Calculated properties

r2SCAN+rVV10 shifted to the HSE06 gap gives C9H21Cl2N3OPt [P-1] a refractive index n for 589 nm light polarised at 30° to the c axis of 1.66, a refractive index at 589 nm for light polarized at 35° to b of 1.71 and a n (λ = 589 nm, E at 44° to a) of 1.76.
DFT-r2SCAN gives Ti3AlC4 [Pm-3m] an elastic shear modulus of 155 GPa and an E of 384 GPa.
DFT-r2SCAN predicts that Nb2NiPd [P4/mmm] has a shortest Nb–Ni distance of 2.69 Å and a shortest Pd–Pd bond length of 2.77 Å.
DFT-HSE06 predicts that V2CrMnSi [P2_12_12_1] has a computed energy band gap of 0.00 eV.
rVV10 predicts that Pb2TeBr2 [R-3m] (on the lattice of Pb2TeI2) has a frequency of the lowest Γ-point optical mode (negative values denote imaginary frequencies) of 35.72 1/cm.
DFT-r2SCAN predicts that LaLuCu2O2Se2 [P4mm] has a unit-cell edge length a of 3.933 Å and a lattice constant c of 8.773 Å.
DFT-r2SCAN predicts that wurtzite boron phosphide has a heat capacity per unit mass at room temperature of 0.702 J/g·K.
r2SCAN+rVV10 with HSE06 band edges predicts that P on Si's site in SiSeS [Cmmm] has a (0/+1) defect level above the top of the valence band of 1.56 eV, a (0/+1) defect level below the bottom of the conduction band of 1.48 eV, a (-1/0) defect level above the top of the valence band of 1.84 eV and a (-1/0) defect level below the bottom of the conduction band of 1.20 eV.
a learned potential predicts that amorphous Si40Al30Sc17La13 oxide has a ρ of 3.310 g/cm3, a number of atoms per unit volume of 74.505 atoms/nm³ and a mean coordination of the cations of 4.798.
DFT-r2SCAN gives HgAlF5 [Immm] a ΔH_f of -2.86 eV/atom.
r2SCAN+rVV10 predicts that the SbAsSe3(113) surface [P2_1/m] (Se termination above SbAsSe, Se and Se) has a surface formation energy of 0.19 J m-2.
When Ni3Sn (Pm-3m) is measured, a = 3.734 Å (single crystal, single-crystal X-ray diffraction). DFT-r2SCAN predicts that L12 Ni3Sn [Pm-3m] has a mass density of 9.730 g/cm3, an average nearest-neighbor distance of 2.610 Å, a unit-cell edge length a of 3.692 Å and an average Ni-site bond length (12 nearest neighbors) of 2.610 Å.
r2SCAN+U predicts that RbPuBrCl3 [C2/m] has a DOS-weighted average of E − E_VBM over occupied Br 4p states of -2.18 eV, a 3p orbital population per Cl atom (occupied states) of 5.5 and a DOS-weighted average of E − E_VBM over occupied Cl 3p states of -2.54 eV.
DFT-r2SCAN gives La4Fe2Sn5 [P-1] a DOS at the Fermi level (SOC included) of 0.42 per eV per atom.
r2SCAN+rVV10 gives Cs3Rb3Bi2 [P3m1] a conduction-band effective mass of 0.15 m_0.
DFT-PBEsol predicts that a phosphorus atom occupying a sulfur lattice site (next to 1 Ag, 1 In and 2 Sb) in AgInSbS4 [Imma] (1/16 substitution) has an average DOS within approximately ±0.4 eV of the Fermi level of 0.284 states/eV per atom.
r2SCAN+rVV10 gives Ba3As14(010) [P2_1/c] grown on Ge(110) [Fd-3m] a W_sep of 1.02 J m-2, a shortest nearest-neighbour distance across the interface of 2.51 Å and an interfacial dipole shift of -0.651 eV.
r2SCAN+D3(BJ)-ATM gives a titanium atom occupying a zirconium lattice site in ZrS (zirconium monosulfide) [P4/nmm] (1/16 substitution) a ΔE_sub of 0.54 eV.
DFT-r2SCAN gives Zr2GaAl5 [Pbam] a Bader volume averaged over Zr sites of 16.2 Å³, a Bader volume averaged over Ga sites of 20.2 Å³ and a Bader volume averaged over Al sites of 16.7 Å³.
DFT-r2SCAN gives Rb4PbO3 [Pbca] a ΔH_f of -1.31 eV/atom.
DFT-r2SCAN gives Rh5Zn4Ge [P4/mmm] a ΔH_f of -0.48 eV/atom.
DFT-r2SCAN gives Ta2Cu3Ge [P6_3/mmc] a bare Drude plasma energy of 3.49 eV, a minimum Drude plasma frequency over polarization directions of 2.71 eV, a lowest bulk plasmon energy of 18.48 eV, a −Re(ε)/Im(ε) at a wavelength of 633 nm of 0.19, a total solar absorptance of an opaque surface of 42 % and a T_lum (film thickness 10 nm) of 27 %.
DFT-r2SCAN gives AgAuGa2O4 [P-6m2] a ΔE_hull of 4 meV per atom, an energy of cohesion of 4.29 eV/atom, a mass density of 8.79 g/cm3 and a formation energy per atom including spin-orbit coupling of -1.375 eV/atom.
When TlGaTe2 (I4/mcm) is measured, a = 8.43, c = 6.858 Å (TlSe type, 298 K, X-ray powder diffraction). rVV10 gives TlGaTe2 (thallium gallium telluride) [I4/mcm] a unit-cell edge length a of 8.606 Å and a lattice constant c of 6.977 Å.